Simulation summary

According to r2SCAN + spin-orbit coupling, electrons in NaTlO2 (R-3m) (remark: The undoped crystal's own electrons and holes change the coefficient by 10 μV/K or more up to 10¹⁸ per cm³ at 900 K, and the second set's often at heavier doping and lower temperature too. Those values hang on the gap, and on giving electrons and holes the same relaxation time. r2SCAN usually makes a gap too narrow. HSE06 gives these bands a gap of 1.80 eV) has a Seebeck coefficient at 300 K (doping 1e+18 per cm³) of -323 μV/K, a Seebeck coefficient at 300 K (doping 1e+19 per cm³) of -144 μV/K and a Seebeck coefficient at 300 K (doping 1e+20 per cm³) of -39 μV/K. According to r2SCAN, Ti4P3 (I-43d) has a formation energy of -1.25 eV/atom. At the r2SCAN+U level, Sr2Mn(BO3)2 (R-3m) shows an electron density of states mass of 0.52 m_e, an effective density of conduction states at 300 K of 9.5e+18 per cm³, a distance to the next conduction band of its spin of 0.94 eV, a hole mass of 2.0 m_e, a hole density of states mass of 3.6 m_e and an effective density of valence states at 300 K of 1.7e+20 per cm³. At the r2SCAN level, K2TlInCl8 (I-4) (at 2 GPa) shows a lowest optical phonon at the zone centre (negative if imaginary) of 38.74 cm⁻¹, a mean electronic relative permittivity of 2.956, a long-wavelength refractive index (mean over directions) of 1.719 and a birefringence (extraordinary less ordinary index) of -0.012. According to GAM, YCuOS (R-3m) (remark: doubtful) has a mean electron effective mass of 0.37 m_e. At the r2SCAN level, Ba2GdInSe5 (Cmc21) shows a lattice constant a of 4.317 Å, a lattice constant b of 19.116 Å and a lattice constant c of 13.470 Å. In experiments on it, a = 4.269, b = 18.79, c = 13.269 Å (153 K, diffraction, on the paper's own axes). At the r2SCAN level, La2PuTaN5 (Cmc21) shows an effective density of valence states at 300 K of 1.5e+20 per cm³, a distance to the next valence band of its spin of 0.00 eV and a distance to the valence top of the other spin of 0.96 eV. At the r2SCAN level, La4MgAg3 (Pmmm) shows an interband ε2 (3 eV) of 8.3 and an interband ε2 (5 eV) of 4.2. At the r2SCAN level, Fe2Rh (P-3m1) shows a volume of 12.9 Å³/atom. According to r2SCAN+rVV10, cubic YSb(100)/rhombohedral RbNdS2(10-14) (remark: this method failed a lab check: work of separation) has a work of separation of 1.04 J/m². At the r2SCAN with HSE06 band edges level, Li on Mg's site in Mg2PN3 (Cmc21) (remark: further charges may be stable) shows a transition level above valence band (0/-1) of 0.68 eV and a transition level below conduction band (0/-1) of 4.39 eV. At the r2SCAN level, a substitutional B dopant adjacent to a substitutional Si dopant in diamond (carbon) shows a binding energy (positive if they attract) (B_C(-1) + Si_C(0) → B_C–Si_C(-1)) of -1.24 eV. According to HSE12s, Ti2FeIr2PdAl2 (P-4m2) (+1% biaxial strain in the (001) plane) (remark: doubtful) has a volume of 14.2 Å³/atom. According to r2SCAN+rVV10, orthorhombic MoO3(100)/orthorhombic NaAlF4(010) has a work of separation of 0.214 J/m², a shortest distance across of 2.47 Å and an interface dipole of -0.0575 eV. According to r2SCAN, Li3CuNb4O12 (P1) has an electron mass (at 9° from [011]) of 1.5 m_e, an electron mass (at 8° from a) of 3.0 m_e and an electron mass (at 12° from [01−1]) of 3.5 m_e. According to r2SCAN+rVV10, the (0001) face of BaLaSn2O6 (R32) (remark: perhaps lowered by a distortion) has a surface energy of 0.51 J/m2.